Calculated properties

Mg3Ga8 (C2/m) was studied in r2SCAN, where its E_form equals -0.04 eV atom⁻¹.
DyFeO₃ (Pnma, no. 62) was studied in BLYP, where its E_form equals -2.54 eV atom⁻¹. Experimentally, DyFeO3 (Pnma) has a formation enthalpy of -1379 kJ/mol (compiled experimental thermochemistry).
Ta4Nb5W2 (P-1) was studied in r2SCAN, where its E_form equals -0.02 eV atom⁻¹.
ordered Cd₀.₅Zn₀.₅O (P3m1, no. 156) was studied in r2SCAN, where its highest electromechanical coupling k² in the thickness-shear mode equals 19.8 %, its highest transverse thin-film piezoelectric coefficient e31,f equals 1.41 C m⁻² and its largest piezoelectric energy harvesting (PEH) figure of merit equals 18.4 GPa.
Within r2SCAN, BN₄Zr₅(100) (I4/m, no. 87) (a half-occupied layer of ZrB termination above ZrN) is found to have a surface energy σ of 2.12 J/m².
LaO₆ScTe (P-31c, no. 163) was studied in r2SCAN, where its elastic constant C11 equals 244 GPa, its elastic constant C12 equals 119 GPa, its elastic constant C13 equals 91.7 GPa, its elastic constant C33 equals 157 GPa, its elastic constant C44 equals 59.8 GPa and its elastic constant C15 equals 21.2 GPa.
Within HSE06, Ni2CrO5 (I41/amd) is found to have a maximum on-site magnetic moment of 1.66 μB, a magnetic polarization J of 0.00 T and a min(E_non-FM) − EFM of -20 meV per magnetic atom.
Within r2SCAN+rVV10, Cl₆CsHoSr (P312, no. 149) is found to have a mn* parallel to the (001) plane of 3.5 mₑ and an electron effective mass along c of 5.3 mₑ.
Within r2SCAN+rVV10, KAg2TaSe4 (Ama2) is found to have a mh* (∥ a) of 0.71 mₑ, a b-axis hole effective mass of 2.6 mₑ and a hole effective mass along c of 2.8 mₑ.
O₆RuSr₃ (P1, no. 1) was studied in r2SCAN, where its electron occupation of the 4d subshell per ruthenium atom equals 5.4, its barycentre of the filled part of the Ru 4d band referenced to the Fermi energy equals -4.88 eV, its electron occupation of the 2p subshell per oxygen atom equals 5.0 and its barycentre of the filled part of the O 2p band referenced to the Fermi energy equals -2.52 eV.
CdMg₆O₈Zn (P4/mmm, no. 123) was studied in r2SCAN, where its constant-volume specific heat (Cv, 298 K) equals 0.697 J/g·K.
Within r2SCAN+rVV10, PbSe₂(111) (Pa-3, no. 205) (a half-occupied layer of Pb termination above Se, from the bulk band edges) is found to have a CBM depth below vacuum of 3.03 eV.
Within r2SCAN, Ca₃Se₈Y₅ (R-3m, no. 166) is found to have a shortest Y–Se distance of 2.89 Å and a shortest Ca–Se distance of 2.91 Å.
Within r2SCAN, Zn3(AsO4)2 (C2/c) is found to have a b-axis hole effective mass of 3.6 mₑ, a hole mass along an axis tilted 11° from [10−1] of 5.8 mₑ and a hole mass along an axis tilted 21° from [101] of 9.7 mₑ.
Within r2SCAN, GaIn₃Sn (P2₁/m, no. 11) is found to have a Fermi-level DOS projected onto In 5s orbitals (per eV per In atom) of 0.13, a Fermi-level DOS projected onto In 5p orbitals (per eV per In atom) of 0.24, a Fermi-level DOS projected onto Ga 4s orbitals (per eV per Ga atom) of 0.076, a Fermi-level DOS projected onto Ga 4p orbitals (per eV per Ga atom) of 0.27, a Fermi-level DOS projected onto Sn 5s orbitals (per eV per Sn atom) of 0.068 and a Fermi-level DOS projected onto Sn 5p orbitals (per eV per Sn atom) of 0.35.
Within r2SCAN+D4, AsSe₂Te (P1, no. 1) is found to have a net magnetic moment μ of 0.00 μB per atom.
BiInS₂ (C2/m, no. 12) was studied in HSE06 + SOC, where its electrical conductivity per relaxation time σ/τ of the undoped material at room temperature equals 30 ×10¹⁸ per Ω m s, its electrical conductivity per relaxation time σ/τ of the undoped material at 600 K equals 31 ×10¹⁸ per Ω m s and its electrical conductivity per relaxation time σ/τ of the undoped material at 900 K equals 33 ×10¹⁸ per Ω m s.
Within r2SCAN, Ba3Pt3Zn2 (Cmcm) is found to have a principal EFG component Vzz at the Zn site of 9.29 ×10²¹ V/m², a zinc electric field gradient (EFG) asymmetry parameter of 0.21, a Zn quadrupolar coupling constant CQ (absolute value) of 27.4 MHz and a highest Zn NQR frequency of 8.15 MHz.
Within r2SCAN+rVV10, ordered Ba₀.₂Ca₀.₈Se (C2/m, no. 12) is found to have a Ba RMS displacement per axis at 298 K of 0.093 Å, a Ca RMS displacement per axis at 298 K of 0.099 Å and a Se RMS displacement per axis at 298 K of 0.094 Å.
Within r2SCAN+U+rVV10, Cl₄Cs₂F₂V (C2/m, no. 12) is found to have an electron occupation of the 2p subshell per fluorine atom of 5.5 and a fluorine 2p band centre (filled states only, valence band top at zero) of -4.16 eV.
InNY₃(100) (Pm-3m, no. 221) (Y₂N termination above YIn and, on the other side, YIn termination above Y₂N) was studied in r2SCAN, where its mean surface energy γ equals 1.17 J/m² and its mean surface stress (fxx + fyy)/2 (tension positive) equals 1.8 N/m.
Ni₂Si₃SnSr₂ (Cm, no. 8) was studied in r2SCAN, where its lattice constant a equals 8.831 Å, its unit-cell edge length b equals 8.337 Å, its length of lattice vector c equals 8.858 Å, its crystal density equals 5.211 g/cm^3, its average nearest-neighbour interatomic distance equals 2.573 Å and its angle β between the conventional lattice vectors a and c equals 104.4 degrees.
OS₃Si₂ (C2, no. 5) (window: 120 400) was studied in r2SCAN+D4 (remark: with a line 74% as strong at 357 cm⁻¹), where its frequency of the most intense Raman mode in the 120–400 cm⁻¹ range equals 317 cm^-1.
Within r2SCAN, Bi₂K₃O₉Pa (P-3m1, no. 164) is found to have an energy above the convex hull of 24 meV per atom, an E_coh per atom of 4.58 eV atom⁻¹, a crystal density of 6.65 g/cm^3 and a formation energy with SOC of -1.921 eV atom⁻¹.